Calculated properties

With HSE06, we obtain for orthorhombic Nb2NiV (space group Ama2) (+0.8% uniaxial strain along [010]) an average volume per atom of 14.9 Å^3/atom.
As measured, unstrained Ag (P63/mmc) has a volume of 18.04 Å³/atom (diffraction). Calculations on 4H hexagonal metallic silver (-1% biaxial strain in the (0001) plane) with optB88-vdW yield an average volume per atom of 17.3 Å^3/atom.
With Stillinger-Weber (force field), we obtain for monoclinic Hg3Se4Te2Zn3 (space group Cm) an average volume per atom of 27.2 Å^3/atom.
Calculations on Pb2Zn2S3Se (space group P3m1) with WC yield an average volume per atom of 26.4 Å^3/atom.
With LDA, we obtain for orthorhombic BCrV (space group Ima2) an average volume per atom of 9.5 Å^3/atom.
Calculations on rhombohedral Al3GaZr2 (space group R-3m) with r2SCAN yield an average volume per atom of 17.3 Å^3/atom.
Calculations on Cu5InSe4 (space group P-4) with r2SCAN+rVV10 yield an average volume per atom of 18.3 Å^3/atom.
With PET-OMat-S (machine-learned potential), we obtain for orthorhombic In2MnO8Te (space group Cmmm) an average volume per atom of 12.3 Å^3/atom.
Calculations on HfVO4 (space group I41md) with r2SCAN+U yield an average volume per atom of 11.2 Å^3/atom.
With r2SCAN, we obtain for monoclinic Ba2Pd2Sr3 (space group C2/m) an average volume per atom of 40.5 Å^3/atom.
With MACE-MPA-0+D3(BJ) (machine-learned potential), we obtain for rhombohedral ClHSZr (space group R3m) an average volume per atom of 17.8 Å^3/atom.
With PBEsol, we obtain for tetragonal Cd3GaLu4 (space group P4/mmm) an average volume per atom of 22.7 Å^3/atom.
Calculations on Cd6TcO8 (space group Fm-3m) with r2SCAN yield an average volume per atom of 13.6 Å^3/atom.
Calculations on triclinic AlB2GaIn2P6 (space group P1) with PET-OMat-S (machine-learned potential) yield an average volume per atom of 18.9 Å^3/atom.
Calculations on Ta3V3CN2 (space group P3m1) with r2SCAN yield an average volume per atom of 12.1 Å^3/atom.
With r2SCAN, we obtain for rhombohedral PdY3Zn8 (space group R3m) an average volume per atom of 17.6 Å^3/atom.
Calculations on tetragonal Al5Zn3 (space group P4/mmm) with r2SCAN yield an average volume per atom of 15.4 Å^3/atom.
Calculations on Ti2PdAuAl2 (space group P-6m2) with r2SCAN yield an average volume per atom of 15.9 Å^3/atom.
With PBEsol, we obtain for HgBiP (space group P3m1) an average volume per atom of 24.8 Å^3/atom.
With r2SCAN, we obtain for trigonal S3ScY2 (space group P-3m1) an average volume per atom of 19.9 Å^3/atom.
Calculations on monoclinic CHf5Zr (space group Cm) with PET-MAD-S 1.6 (machine-learned potential) yield an average volume per atom of 20.4 Å^3/atom.
Calculations on triclinic O5VZn3 (space group P-1) with r2SCAN+U yield an average volume per atom of 10.5 Å^3/atom.
With r2SCAN, we obtain for Zr2Sb (space group I4/mmm) an average volume per atom of 22.7 Å^3/atom.
Measurements on PuRh2 (Fd-3m) find a volume of 17.49 Å³/atom (diffraction). With HSE06, we obtain for PuRh2 (space group Fd-3m) an average volume per atom of 17.4 Å^3/atom.